Computed values

Compound & Functional & Spin moment of Cr [μB] & lab value \\
\hline
PdCrO2 delafossite & LAK & 2.42 & ordered moment 2.2 μB (delafossite, single crystal, for Cr, 2 K, single-crystal neutron diffraction) \\